formula	cell volume V (measured)
Pr4As3 (anti-Th3P4 type, I-43d, Z = 4)	727.5 Å³, or 25.98 Å³ per atom
Sn2P2O7 (P-1, 44 atoms per cell, 93 K, diffraction)	660.5 Å³, or 15.01 Å³ per atom
Sm3InN (cubic, Pm-3m, Z = 1)	118.2 Å³, or 23.64 Å³ per atom
SrFFeAs (tetragonal, P4/nmm, Z = 2)	142.8 Å³, or 17.85 Å³ per atom